DFT results

| Compound | Symmetry | System | Theory | Remark | Result | experimental value |
|---|---|---|---|---|---|---|
| GaAlHgNi3 | Pmmm | +1% (001) biaxial strain | r2SCAN meta-GGA | - | a 2.965 Å; lattice constant b 5.810 Å; cell parameter along the c axis 9.114 Å; crystal density 10.01 g/cc; avg. NN distance rNN 2.507 Å; shortest Ga–neighbor distance in the first coordination shell 2.438 Å | - |
| Y4Rh3Ir | P4/mmm | - | r2SCAN meta-GGA | - | bandgap calculated with spin–orbit coupling (SOC) 0.00 eV | - |
| Cr5ZnS8 | I-4m2 | absolute temperature 600 K | r2SCAN meta-GGA | - | lattice thermal conductivity 5.6 W/mK; lattice thermal conductivity κl in the absence of isotopic disorder 5.7 W/mK; polycrystalline lattice thermal conductivity (100 nm grain size) 3.5 W/mK; lattice thermal diffusivity 2.5 mm²/s; constant-volume volumetric heat capacity ρc_v 2.23 MJ/(m³ K); specific-heat-weighted anharmonic phonon linewidth in percent of frequency 1.6 | - |
| Rb4HCl2Br | P2/m | +1% uniaxial deformation along [100], cell otherwise fixed | PET-OMAD-S (machine-learned potential) | - | frequency of the lowest Γ-point optical mode (negative values denote imaginary frequencies) 34.88 cm-1 | - |
| ilmenite-type magnesium metagermanate | R-3 | uniaxially strained by -1% along [0001] | LDA (VWN) | - | theoretical direct gap Eg,dir 4.149 eV | unstrained MgGeO3 (Pbca): optical gap = 5.68 eV (polycrystal, 295 K, diffuse reflectance) |
| Ga8Ag2Cu | Immm | - | r2SCAN meta-GGA | - | V/N 17.8 Å³/atom | - |
| CuHo2Ge4O12 | P-1 | - | r2SCAN meta-GGA | 4f levels left out | theoretical smallest valence-to-conduction band separation at the same k-point 2.21 eV | - |
| MoO5S (100) surface | P-1 | S termination above O, from the bulk band edges | r2SCAN+U | - | surface electron affinity χ 4.39 eV | - |
| amorphous Ge5Te85Se10 | - | - | r2SCAN+rVV10 | a learned potential made the glass; this method failed its lab check; its conductivities tend to be low | vibrational thermal conductivity at 600 K in the Allen–Feldman model 0.141 W/mK | - |
| BaCu2Al | R-3m | - | vdW-DF2 | - | frequency of the lowest Γ-point optical mode (negative values denote imaginary frequencies) 62.42 cm-1 | - |
| BiIn2IrLa | P4/mmm | - | r2SCAN+rVV10 | - | ρλ along the worst axis 19.7 ×10⁻¹⁶ Ω m² | - |
| Ge23As18Te18Se41 glass | - | - | r2SCAN+rVV10 | a learned potential made the glass | electronic dielectric constant 9.21; ε(0) 13.5 | - |
| MnK2Si4O10 | P-1 | - | HSE06 hybrid DFT | - | maximum magnitude of the atomic-sphere moment μ(Mn) 4.14 μ_B | - |
| tetragonal perovskite barium titanium oxide | - | Hf_Ba center | DD-RSH-CAM | further charges may be stable; By its imaginary polar vibration the perfect crystal would distort at 0 K, and these numbers are for the undistorted form | zero-phonon transition energy for hole capture by the q = +1 defect 3.36 eV; E_rel (h⁺ capture at q = +1) 1.24 eV; average vibrational quantum for hole capture by a center of charge +1 79 meV; lower bound on the electron–phonon coupling strength (Huang–Rhys S) for hole capture at defect charge +1 15.7 | - |
| Ru7W | P-6m2 | - | r2SCAN meta-GGA | - | avg. Bader vol. (W) 13.1 Å³; avg. Bader vol. (Ru) 13.9 Å³ | - |
| I-42d CuAlS2(110) on top of Fm-3m K2Se(110) | - | - | r2SCAN+rVV10 | - | work of separation 0.78 J/m^2; minimum distance across the interface d_min 2.39 Å; interface dipole Δ 2.75 eV | - |